DFT results

When Zn3AsS2 (Imm2) is calculated with DFT (r2SCAN), the spin polarization of the current (negative for minority spin) is 0.00 %, the smallest principal value of the plasma frequency tensor is 1.81 eV, the largest principal plasma frequency is 3.73 eV, the ρλ is 33.1 10⁻¹⁶ Ω m², the (ρλ)_min (best transport axis) is 21.3 10⁻¹⁶ Ω m² and the resistivity–mean free path product along the least favorable axis is 53.7 10⁻¹⁶ Ω m².

We ran DFT (r2SCAN) on Ca2Sc2CBi2 (I4/mmm) and found that its electric field gradient Vzz at Ca is -2.62 ×10²¹ V/m², its Ca-site field-gradient asymmetry parameter is 0.00, its magnitude of e²qQ/h at the Ca site is 2.59 MHz, its highest-frequency Ca NQR line is 0.554 MHz, its electric field gradient Vzz at Sc is -11.9 ×10²¹ V/m² and its Sc-site field-gradient asymmetry parameter is 0.06.

We ran DFT (r2SCAN) on InSr6Ba2 (Pm, No. 6) and found that its density ρ is 3.06 g/cm3.

When the (100) surface of Ca2Nb2O7 (P21) (ending in half a plane of O over Nb) is calculated with DFT (r2SCAN), the outward displacement of the outermost O atoms relative to the slab centre is 0.20 Å.

We ran r²SCAN+U on VUO5 (Pbcm, No. 57) and found that its atomic volume is 13.2 Å3/atom. Experiment gives it a volume of 13.12 Å³/atom (diffraction).

We ran r²SCAN+rVV10 on C18H12Br2F4N2 (P-1, No. 2) and found that its electric field gradient Vzz at N is -9.11 ×10²¹ V/m², its N-site field-gradient asymmetry parameter is 0.21, its magnitude of e²qQ/h at the N site is 4.50 MHz, its highest-frequency N NQR line is 3.62 MHz, its electric field gradient Vzz at Br is 85.5 ×10²¹ V/m² and its Br-site field-gradient asymmetry parameter is 0.08.

We ran r²SCAN+U on MoNi4Mg14LiO20 (P21/m, No. 11) and found that its formation enthalpy is -2.58 eV per atom.

We ran DFT (r2SCAN) on α-mercurous molybdate and found that its hole effective mass mh* harmonically averaged over directions is 0.589 m0.

When Sb40Te24S36 glass is calculated with r²SCAN+rVV10 (remark: a learned potential made the glass; its conductivities tend to be high), the κ_min (Cahill-Pohl, 300 K) is 0.27 W m⁻¹ K⁻¹, the high-T Cahill-Watson-Pohl minimum thermal conductivity is 0.27 W m⁻¹ K⁻¹, the speed of sound (longitudinal) is 2.34 km s⁻¹ and the shear wave velocity is 1.22 km s⁻¹.

When a Te_i center in antifluorite potassium telluride is calculated with r²SCAN+rVV10 with HSE06 band edges (remark: further charges may be stable), the number of unpaired electrons (q = +2) is 0.00, the number of unpaired electrons (q = 0) is 0.00, the number of unpaired electrons (q = -1) is 1 and the number of unpaired electrons (q = -2) is 0.00.

We ran DFT (r2SCAN) on LaCeNi2Ge4 (Amm2) and found that its formation enthalpy is -0.79 eV per atom.

When Pd7Ca (Fm-3m, No. 225) is calculated with DFT (r2SCAN), the electric field gradient Vzz at Ca is 0.00 ×10²¹ V/m².

We ran r²SCAN with HSE06 band edges on a C_O center in Aurivillius-phase W2Bi2O9 (Pbcn, No. 60) (8d site (0.25, 0.01, 0.41)) (remark: further charges may be stable) and found that its (+4/-2) transition level above the valence band is 2.52 eV and its (+4/-2) transition level below the conduction band is 1.04 eV.

We ran r²SCAN+rVV10 on NaCd2InTe4 (I-42m) and found that its electric field gradient Vzz at Na is 0.33 ×10²¹ V/m², its Na-site field-gradient asymmetry parameter is 0.00, its magnitude of e²qQ/h at the Na site is 0.835 MHz, its highest-frequency Na NQR line is 0.418 MHz, its electric field gradient Vzz at Cd is 2.44 ×10²¹ V/m² and its Cd-site field-gradient asymmetry parameter is 0.00.

We ran r²SCAN shifted to the HSE06 gap on Tl2Ni3S4 (Fmmm) and found that its long-wavelength index of refraction is 3.06, its ε_inf is 9.37, its real refractive index (589 nm) is 3.89, its static electronic birefringence is 0.101, its 589 nm birefringence is 0.305 and its energy at which direct absorption first reaches 1 per micrometre is 1.95 eV.

When ZnCdMgO3 (P3m1, No. 156) (at 5 GPa) is calculated with DFT (r2SCAN), the computed minimum vertical band gap is 1.008 eV.

When TlCl2 (I41/a, No. 88) is calculated with r²SCAN+rVV10 shifted to the HSE06 gap, the energy at which direct absorption first reaches 1 per micrometre is 3.09 eV, the computed absorption edge offset above Eg is 0.12 eV, the energy at which direct absorption first reaches 10 per micrometre is 3.17 eV, the α_dir(589 nm) is 0.00 per μm and the ideal PCE at 0.5 μm absorber thickness (direct transitions only) is 3.3 %.

When MnB4 (manganese tetraboride) (Pnnm, No. 58) (uniaxially strained by +0.75% along [100]) is calculated with DFT-PBEsol, the magnetic moment is 0.10 Bohr magnetons per atom.

When Rb3RhCl6 (P-3m1) is calculated with hybrid DFT (HSE06), the computed E_gap is 3.63 eV.

We ran DFT (r2SCAN) on triclinic copper tungstate (remark: in a magnetic state that probably isn't this functional's lowest, since another run in it finds one of lower formation energy) and found that its unit-cell edge length a is 4.707 Å, its length of lattice vector b is 4.886 Å, its cell parameter along the c axis is 5.895 Å, its lattice angle α is 87.59 °, its lattice angle β is 81.97 ° and its unit-cell parameter γ is 86.80 °. Measurements on it find a = 4.71, b = 5.845, c = 4.888 Å (on the paper's own axes).

We ran hybrid DFT (HSE06) on Mg(ClO4)2·2H2O(20-1) (C2/m, No. 12) (terminated by 2 H over O, from the bulk band edges) and found that its conduction band minimum below the vacuum level is 1.25 eV.

When IrBa2O4 (I41/acd, No. 142) is calculated with DFT (r2SCAN), the magnetic moment is 0.14 Bohr magnetons per atom.

We ran hybrid DFT (HSE06) on a H_i center in In3AsP2 (Cc, No. 9) and found that its (+1/0) donor level above the valence band is 1.07 eV and its (+1/0) donor level below the conduction band is 0.00 eV.

We ran hybrid DFT (HSE06) on C22H36MnN6O12 (P-1) and found that its computed direct band gap is 3.37 eV.

When TiInSr2S5 (Cmc21, No. 36) is calculated with DFT (r2SCAN), the site-averaged Ti spin moment (incl. induced contributions) is 1 μB.

We ran DFT (r2SCAN) on In5Cu3Ca2 (Cmc21, No. 36) and found that its DOS at EF is 0.38 per eV per atom.

When In3IrSr (Imma, No. 74) is calculated with DFT (r2SCAN), the unscreened plasma frequency is 2.07 eV, the square root of the mean-square Fermi velocity is 3.87 ×10⁵ m/s, the λ × ρ0 is 47.2 ×10⁻¹⁶ Ω m², the ħω_p,min is 1.96 eV, the maximum plasma frequency is 2.29 eV and the electrical resistivity times electron mean free path (ρ·λ) for transport along the best axis is 38.4 ×10⁻¹⁶ Ω m².

When a nearest-neighbor S_O–La_Hf pair in monoclinic hafnia is calculated with PBE0 (remark: La_Hf–S_O(+5) may not be converged; the host may rearrange around La_Hf–S_O(+5); the host may rearrange around S_O(+6); S_O(+6) may not be converged; a level of La_Hf–S_O may be missing), the association energy (positive means attraction) for La_Hf^{-1} + S_O^{+6} → (La_Hf–S_O)^{+5} is 1.75 eV.

We ran DFT (r2SCAN) on W3Y2Ge4 (Pnma, No. 62) and found that its K0 is 156 GPa.

We ran DFT (r2SCAN) on GaCu4Ge (Imma, No. 74) and found that its volume-normalized absorption cross section of a small nanosphere in water (400–700 nm) is 14 μm²/μm³ and its volume-normalized absorption cross section of a small nanosphere in water (700–1350 nm) is 2.8 μm²/μm³.

When AgMg5Y4 (C2/m, No. 12) is calculated with DFT (r2SCAN), the bare Drude plasma energy is 3.02 eV, the minimum unscreened plasma energy over polarizations is 2.56 eV, the lowest plasmon excitation energy is 4.47 eV, the spectral width of the transmission window above the plasmon is 0.00 eV, the Q_LSP (−ε′/ε″) at 633 nm is 0.30 and the absorptance averaged over the solar spectrum in the opaque limit is 40 %.

We ran DFT (r2SCAN) on Cu2SeS (P-4m2) and found that its G is 15.3 GPa, its modulus of elasticity is 43.4 GPa, its negative ratio of transverse to axial strain is 0.41, its density ρ is 5.31 g/cm3, its modulus of hydrostatic compression is 84.9 GPa and its universal anisotropy is 1.5.